Computed values

| Crystal | Symmetry | Case | Functional | Remark | Result | experiment |
|---|---|---|---|---|---|---|
| Li$_2$HfF$_6$ | P$\bar{3}$1m | under an applied pressure of 3 GPa | rev-vdW-DF2 | - | V/N 10.6 Å^3/atom | Li2HfF6 (P-31m) at ambient pressure: volume = 11.06 Å³/atom (293 K, diffraction) |
| SrNiSi$_2$O$_6$ | C2/c | - | r²SCAN+U and HSE06 | - | static dielectric constant ε$_0$ 9.7 | - |
| antifluorite Mg$_2$Ge | Fm$\bar{3}$m | - | Boltzmann equation in r²SCAN | - | proportion of κ$_L$ due to wave-like phonon tunnelling at 300 K (Boltzmann equation, r2SCAN) 2.10 %; lattice thermal conductivity anisotropy ratio κ$_{max}$/κ$_{min}$ at 300 K (BTE, r2SCAN) 1.00; minimum over directions of the lattice thermal conductivity κ$_l$ at 300 K from r2SCAN Boltzmann transport 10.14 W/(m K); average phonon broadening relative to mode frequency at 300 K from the BTE with the r2SCAN functional 1.14 %; directionally averaged lattice thermal conductivity κ$_L$ at 300 K from the r2SCAN phonon BTE 10.14 W/(m K) | thermal conductivity = 6.6 W/(m K) (300 K) |
| AgHg$_2$AlTe$_4$ | I$\bar{4}$2m | Al vacancy (V$_{\mathrm{Al}}$) | DFT-HSE06 | further charges may be stable | (0/−1) acceptor level above the valence band 0.39 eV; (0/−1) acceptor level below the conduction band 0.58 eV; (−1/−3) transition level above the valence band 0.74 eV; (−1/−3) transition level below the conduction band 0.23 eV | - |
| Ba$_3$Al$_2$S$_6$ | C2/c | holes | r²SCAN + spin-orbit coupling | - | (PF/τ)_max (300 K) 4.7 ×10¹⁰ W/(m K² s); (PF/τ)_max (600 K) 7.5 ×10¹⁰ W/(m K² s); (PF/τ)_max (900 K) 9.4 ×10¹⁰ W/(m K² s) | - |
| SrCoGe3 | I4mm | - | DFT-r2SCAN | - | absorptive part of the interband relative permittivity at 3 eV 13; absorptive part of the interband relative permittivity at 5 eV 8.8 | - |
| 1L-CH/1L-Mo$_x$W$_{1-x}$Se$_2$ (x = 0.75) | - | - | HSE06 with r²SCAN's spin-orbit shift | - | computed energy gap of Mo$_{0.75}$W$_{0.25}$Se$_2$ 1.78 eV; computed energy gap of CH 4.32 eV | - |
| K$_3$U$_2$Se$_6$ | R$\bar{3}$c | - | r²SCAN+rVV10 | the magnetic order is undecided | magnetic moment per atom 0.27 μB per atom | - |
| Ba2Mg3Pd2 | C2/m | - | DFT-r2SCAN | - | V/N 27.4 Å^3/atom | - |
| BaGaO(BO$_3$) | Pccn | - | r²SCAN + spin-orbit coupling | - | r2SCAN+SOC band gap 4.63 eV | - |
| wurtzite GaAs | P63mc | +2.25% shear strain between [0001] and [11-20] | GFN1-xTB (tight binding) | without LO-TO splitting | maximum zone-center phonon frequency (no LO-TO splitting) 217 cm^-1 | GaAs (P63mc): highest zone-centre phonon = 267 cm⁻¹ (nanostructure, Raman scattering at room temperature) |
| chalcopyrite ZnSnAs$_2$ | - | - | r²SCAN0 | - | rigidity modulus μ of the isotropic aggregate 38.6 GPa; polycrystalline Young's modulus E 97.2 GPa; Poisson coefficient ν in the isotropic approximation 0.258; elastic stiffness constant C$_{11}$ 101 GPa; elastic stiffness constant C$_{12}$ 49.6 GPa; elastic stiffness constant C$_{13}$ 49.7 GPa | Young's modulus = 97.7 GPa |
| tetragonal CdGeAs$_2$(110)/tetragonal InGaP$_2$(112) [zincblende (110)] interface | - | - | r²SCAN+rVV10 | - | ideal work of adhesion 1.52 J/m²; shortest interfacial contact distance 2.37 Å; interfacial dipole -0.10 eV | - |
| CdGe(PO$_4$)$_2$ | C2/m | - | DFT-r2SCAN | - | density of states effective mass for electrons 0.43 m_0; conduction band effective density of states N$_c$ at 300 K 7e+18 cm⁻³; energy separation to the next conduction band 2.72 eV; hole effective mass 1.6 m_0; valence-band density-of-states effective mass 1.9 m_0; valence band effective density of states N$_v$ at 300 K 6.6e+19 cm⁻³ | - |
| Tl$_3$CoCl$_5$ | I4/mcm | - | r²SCAN+U+rVV10 | - | magnetic moment per atom 0.00 μB per atom | - |
| interface of β-Al$_x$In$_{1-x}$GaO$_3$ (x = 0.75) with β-Ga$_2$O$_3$, coherently strained to (010)-oriented β-Al$_{0.75}$In$_{0.25}$GaO$_3$ | - | - | a dielectric-dependent hybrid + spin-orbit coupling | this method failed a lab check: barrier for holes | valence band step from β-Ga$_2$O$_3$ to β-Al$_{0.75}$In$_{0.25}$GaO$_3$ 0.020 eV | - |